Formula, Space group, experiment, Functional, Result
S2O2Cl6, "C2/m, monoclinic", -, r2SCAN+D4, crystal density 1.91 g/cm^3
marcasite-type OsAs2, -, -, PBEsol, compression modulus 186 GPa
SeO2 (selenious anhydride), "Cmce, orthorhombic", "SeO2 (P42/mbc): volume = 14.65 Å³/atom (173 K, diffraction)", r²SCAN, volume per atom 17.2 A^3/atom
LaBrO4C, "Amm2, orthorhombic", -, r²SCAN, heat of formation -1.94 eV atom⁻¹